Computed values

compound; symmetry; system; measured; method; remark; cell volume per atom [A^3/atom]
Hf2Cr4Si5; Ibam, No. 72; -; -; r2SCAN; -; 13.7
CaGeTe2; R-3m, No. 166; at 2 GPa; -; PBEsol; -; 27.6
CaGaIn5; P4/mmm, No. 123; -; -; AM05; -; 25.2
Ta2VTe6; C2/m, No. 12; -; -; r2SCAN+rVV10; -; 28.0
MnNi7; Fm-3m, No. 225; at 8 GPa; -; HSE06; -; 10.8
dinickel boride (Ni2B); I4/mcm, No. 140; uniaxially strained by +0.5% along [001]; unstrained Ni2B (I4/mcm): volume = 8.82 Å³/atom (diffraction); PBEsol; -; 8.5
Ge2Se3; R-3m; -; -; r2SCAN+rVV10; -; 22.1
ordered MnAl0.5Ga0.5; P4/mmm, No. 123; -; -; HISS; doubtful; 16.2
Ru2NiAl3; P-3m1, No. 164; under biaxial strain of +1.5% in the (0001) plane; -; HSE06; -; 12.9
Ru3PtAl4; R-3m; -1.5% biaxial strain in the (0001) plane; -; r2SCAN; -; 13.1
Cu3Ag; C2/m; -; -; r2SCAN; -; 13.0
HfAu; P4/nmm, No. 129; -; -; PET-OMat (a learned potential that was trained on PBE), at its own relaxed structure and not DFT's; -; 19.6
InSn; Cmmm, No. 65; -; -; r2SCAN; -; 26.9
SrCdBiF; P4/nmm, No. 129; -; -; PBEsol; -; 23.8
Nd3Ga3Ge2O10S3; P-62c, No. 190; -; -; PBE0; -; 15.4
indium tungstate (In2W3O12); Pbcn, No. 60; -; volume = 18.38 Å³/atom (diffraction); PET-OMAD-S (machine-learned potential); -; 19.1